Computed values

Crystal; Symmetry; Functional; Remark; Magnetization M [μB per atom]; experimental value
tetragonal HgPbSe4Si; I-4; PBE; -; 0.00; -
tetragonal Ba2BiNaO; P4/mmm; r²SCAN+rVV10; -; 0.00; -
tetragonal BrClLa; I4mm; r²SCAN+rVV10; -; 0.00; -
tetragonal BrCaFeO2; P4mm; r²SCAN+rVV10; -; 0.00; -
Ba(BF4)2; I4/m; r²SCAN+rVV10; -; 0.00; -
stibnite (S3Sb2); -; r²SCAN+D4; -; 0.00; -
orthorhombic Al2BaSi2; Cmcm; r²SCAN; -; 0.00; -
K2PtO; P4/mmm; HSE06; -; 0.00; -
triclinic Br2Cl4Si; P1; r²SCAN+rVV10; -; 0.00; -
tetragonal As2BaMg2; I4/mmm; HSE06; -; 0.00; -
CdNi2F9; P3; r²SCAN+U; -; 0.25; -
hexagonal GeMo3P2Zr3; P-62m; r²SCAN; -; 0.00; -
tetragonal BaGeZn; I41md; r²SCAN; -; 0.00; -
monoclinic Cl7CsFe2; P21; PBE; -; 0.00; -
orthorhombic GaLiPd; Pnma; r²SCAN; -; 0.00; -
rhombohedral Li4S5Y3; R-3m; r²SCAN+rVV10; -; 0.00; -
monoclinic Br2Cl2NbV; P2/c; r²SCAN+U+rVV10; -; 0.00; -
tetragonal LaMn2Si2; I4/mmm; PBE; -; 0.72; net moment 0.688 μB/atom (give or take 0.08, the ferromagnetic component of a canted order, at 3 K, by neutron diffraction, on a powder)
cubic MoNb2Os; Fm-3m; r²SCAN; -; 0.00; -
cubic PbVO3; Pm-3m; PBE; -; 0.00; -
tetragonal GeIrLi; P4/nmm; r²SCAN; -; 0.00; -
Si(SO4)2; P-3; r²SCAN+D4; -; 0.00; -
Ir3Te4; C2/m; r²SCAN+rVV10; -; 0.00; -
orthorhombic FeO5Sr4; Pmmm; r²SCAN+rVV10; -; 0.00; -
hexagonal Au2BiK; P63/mmc; r²SCAN; -; 0.00; -
tetragonal BaFe2O5Sm; P4/mmm; r²SCAN; 4f moments left out; 0.00; -
triclinic As2O3; P-1; r²SCAN+D4; -; 0.00; -
hexagonal CaCdSn; P-62m; r²SCAN; -; 0.00; -
CsIrSe2; P-3m1; r²SCAN; -; 0.00; -
Ba2NbO4; I4/mmm; PBEsol; -; 0.00; -
orthorhombic FInO; Pmn21; r²SCAN+rVV10; -; 0.00; -
hexagonal BCoW; P-62m; r²SCAN+rVV10; -; 0.00; -